* Ni8P2S (space group C2/m): DFT-r2SCAN energy above hull (E_hull) 86 meV/atom, cohesive energy E_c 4.60 eV/atom, DOS at E_F 0.55 per eV per atom, band value of the electronic specific heat coefficient 14.3 mJ/(mol K²), crystal density 7.79 g/cc
* trigonal ZnMgSrF6 (space group P-31c): DFT-r2SCAN phonon contribution to the entropy (T = 50 K) 18.9 J/(mol K), phonon contribution to the entropy (T = 100 K) 63.9 J/(mol K), phonon contribution to the entropy (T = 200 K) 154.8 J/(mol K), phonon contribution to the entropy (T = 298 K) 225.9 J/(mol K), phonon contribution to the entropy (T = 600 K) 370.8 J/(mol K), phonon contribution to the entropy (T = 1000 K) 482.4 J/(mol K)
* FeCuP (space group P4/nmm): PBEsol+DMFT Sommerfeld coefficient γ 4.686 mJ/(mol K²)
* delafossite palladium cobalt oxide (CoPdO2): DFT-r2SCAN energy above hull (E_hull) 0.0 meV/atom, cohesive energy E_c 4.70 eV/atom, DOS at E_F 0.12 per eV per atom, band value of the electronic specific heat coefficient 1.16 mJ/(mol K²), crystal density 8.01 g/cc; vs measured: Sommerfeld coefficient 1.28 mJ/(mol K²)
* monoclinic Zn3PtSc6 (space group P21/m): DFT-r2SCAN energy above hull (E_hull) 75 meV/atom, cohesive energy E_c 3.92 eV/atom, DOS at E_F 0.66 per eV per atom, band value of the electronic specific heat coefficient 15.4 mJ/(mol K²), crystal density 5.66 g/cc, formation energy per atom including spin-orbit coupling -0.488 eV/atom
* hexagonal MoGeSi (space group P-62m): PBEsol+DMFT Sommerfeld coefficient γ 5.052 mJ/(mol K²)
* monoclinic NiLa2PN (space group P21/m): DFT-r2SCAN energy above hull (E_hull) 45 meV/atom, cohesive energy E_c 5.47 eV/atom, DOS at E_F 0.26 per eV per atom, band value of the electronic specific heat coefficient 3.05 mJ/(mol K²), crystal density 6.49 g/cc
* magnesium monoxide (MgO): DFT-PBEsol orientation-averaged linear thermal expansion coefficient α_L(300 K) 10.73 10⁻⁶/K, thermodynamic Grüneisen parameter γ_th at 300 K 1.569, isobaric heat capacity at 300 K 37.70 J/(mol K), third-law entropy at 298.15 K 27.48 J/(mol K); vs measured: linear thermal expansion coefficient 13.5 10⁻⁶/K (mean value), Grüneisen parameter 1.54 (periclase, 298 K), heat capacity 35.4 J/(mol K) (Kodak Irtran 5), standard entropy 6.4 cal/(mol K) (298 K, low-temperature heat capacity)
* cubic AlPd3 (space group Pm-3m): PBEsol+DMFT Sommerfeld coefficient γ 5.972 mJ/(mol K²)
* tetragonal ZnCoZr4 (space group P4/mcc): DFT-r2SCAN energy above hull (E_hull) 46 meV/atom, cohesive energy E_c 4.99 eV/atom, DOS at E_F 1.31 per eV per atom, band value of the electronic specific heat coefficient 18.48 mJ/(mol K²), crystal density 7.03 g/cc
* rhombohedral Nb2B (space group R-3m): PBEsol+DMFT Sommerfeld coefficient γ 9.099 mJ/(mol K²)
* tetragonal Ni2SmGe2 (space group I4/mmm): DFT-r2SCAN energy above hull (E_hull) 0.0 meV/atom, DOS at E_F 0.63 per eV per atom, band value of the electronic specific heat coefficient 7.50 mJ/(mol K²), crystal density 8.41 g/cc
* monoclinic Au3Pd6Cr (space group P21/m): DFT-r2SCAN energy above hull (E_hull) 37 meV/atom, cohesive energy E_c 3.93 eV/atom, DOS at E_F 0.88 per eV per atom, band value of the electronic specific heat coefficient 20.8 mJ/(mol K²), crystal density 13.56 g/cc, formation energy per atom including spin-orbit coupling -0.100 eV/atom
* perovskite barium hafnium sulfide (BaHfS3): DFT-r2SCAN phonon contribution to the entropy (T = 50 K) 25.0 J/(mol K), phonon contribution to the entropy (T = 100 K) 67.5 J/(mol K), phonon contribution to the entropy (T = 200 K) 134.0 J/(mol K), phonon contribution to the entropy (T = 298 K) 178.5 J/(mol K), phonon contribution to the entropy (T = 600 K) 262.5 J/(mol K), phonon contribution to the entropy (T = 1000 K) 325.5 J/(mol K); vs measured: standard entropy 182.8 J/(mol K) (powder, 298.15 K, low-temperature calorimetry)
* monoclinic AlBa2LiS4 (space group P21/m): r²SCAN+rVV10 constant-volume heat capacity at 50 K 55.2 J/(mol K), constant-volume heat capacity at 100 K 108.8 J/(mol K), constant-volume heat capacity at 200 K 160.0 J/(mol K), constant-volume heat capacity at 298 K 179.2 J/(mol K), constant-volume heat capacity at 600 K 193.6 J/(mol K), constant-volume heat capacity at 1000 K 197.6 J/(mol K)
* orthorhombic Al2NiSc (space group Cmcm): a learned potential, harmonic, on a structure that the potential relaxed and DFT didn't upper-to-lower edge frequency ratio of the lowest phonon band gap (machine-learning potential, 1 if no gap) 1.1, E_ZP (ML potential) 43.3 meV/atom, MLIP vibrational entropy S_vib at 298 K 100.4 J/(mol K)
* orthorhombic tricopper silicide (Cu3Si) (space group Pmmn): DFT-r2SCAN energy above hull (E_hull) 12 meV/atom, cohesive energy E_c 4.15 eV/atom, DOS at E_F 0.24 per eV per atom, band value of the electronic specific heat coefficient 2.32 mJ/(mol K²), crystal density 7.80 g/cc
* Sc3CoIn (space group P63/mmc), (10-10) surface, 11.8 Å film: PBEsol+DMFT Sommerfeld coefficient γ 10.945 mJ/(mol K²)
* orthorhombic Ru2SrGe2 (space group Fddd), (010) facet, 7.8 Å film: PBEsol+DMFT Sommerfeld coefficient γ 7.770 mJ/(mol K²)
* cubic PbMg23Sr6 (space group Fm-3m): a learned potential, quasi-harmonic to first order, at constant pressure, on a structure that the potential relaxed and DFT didn't constant-pressure heat capacity at 300 K from a machine-learning potential 735 J/(mol K)
* AgMgGaSe3 (space group Cm): r²SCAN+rVV10 phonon contribution to the entropy (T = 50 K) 40.8 J/(mol K), phonon contribution to the entropy (T = 100 K) 94.2 J/(mol K), phonon contribution to the entropy (T = 200 K) 174.6 J/(mol K), phonon contribution to the entropy (T = 298 K) 229.2 J/(mol K), phonon contribution to the entropy (T = 600 K) 330.6 J/(mol K), phonon contribution to the entropy (T = 1000 K) 406.2 J/(mol K)
* EuZnPH (space group P63mc): DFT-r2SCAN energy above hull (E_hull) 0.0 meV/atom, cohesive energy E_c 3.21 eV/atom, DOS at E_F 0.20 per eV per atom, band value of the electronic specific heat coefficient 1.88 mJ/(mol K²), crystal density 5.93 g/cc
* trigonal Mo3TaS7Te (space group P3m1): PBEsol+DMFT Sommerfeld coefficient γ 5.82 mJ/(mol K²)
* germanium-tellurium-selenium glass (34 at.% Ge, 45 at.% Te and 21 at.% Se): r²SCAN+rVV10 (remark: a learned potential made the glass) S_vib(300 K) 5.41 k_B per atom, phonon zero-point energy 22.5 meV/atom
* hexagonal Al3RuMo2 (space group P63/mmc): PBEsol+DMFT Sommerfeld coefficient γ 9.102 mJ/(mol K²)
* hexagonal Al3Ga2RuSc3 (space group P-62m): DFT-r2SCAN energy above hull (E_hull) 0.0 meV/atom, cohesive energy E_c 4.59 eV/atom, DOS at E_F 0.42 per eV per atom, band value of the electronic specific heat coefficient 9.00 mJ/(mol K²), crystal density 4.79 g/cc
* cubic Co2Ta (space group Fd-3m), -4.5% uniaxial strain along [111]: PBEsol+DMFT Sommerfeld coefficient γ 17.709 mJ/(mol K²)
* monoclinic CaN4H16B2 (space group C2/m): r²SCAN+rVV10 constant-volume heat capacity at 50 K 41 J/(mol K), constant-volume heat capacity at 100 K 101 J/(mol K), constant-volume heat capacity at 200 K 177 J/(mol K), constant-volume heat capacity at 298 K 225 J/(mol K), constant-volume heat capacity at 600 K 338 J/(mol K), constant-volume heat capacity at 1000 K 428 J/(mol K)
* hexagonal aluminium selenite (Al2(SeO3)3) (space group P63/m): DFT-r2SCAN constant-volume heat capacity at 50 K 34 J/(mol K), constant-volume heat capacity at 100 K 95 J/(mol K), constant-volume heat capacity at 200 K 190 J/(mol K), constant-volume heat capacity at 298 K 246 J/(mol K), constant-volume heat capacity at 600 K 314 J/(mol K), constant-volume heat capacity at 1000 K 336 J/(mol K)
* L12 Ni3Fe (space group Pm-3m): DFT-r2SCAN equilibrium volume at 300 K 10.97 Å³ per atom, density ρ at T = 300 K 8.78 g/cc, static bulk modulus B_0 212 GPa, bulk modulus B at 0 K 207 GPa, bulk modulus B at 300 K 202 GPa, isobaric heat capacity at 300 K 94.4 J/(mol K); vs measured: volume 11.14 Å³/atom (diffraction)
* orthorhombic Pd3Se2 (space group Cmcm), on the lattice of Ni3Se2: PBEsol+DMFT Sommerfeld coefficient γ 5.720 mJ/(mol K²)
* Ag3Sb with bismuth occupying 1 out of 6 antimony sites: DFT-r2SCAN reaction volume change ΔV/V_0 (elements → compound) -6.82 %, formation enthalpy 0.0519 eV/atom, formation energy relative to competing phases 0.052 eV/atom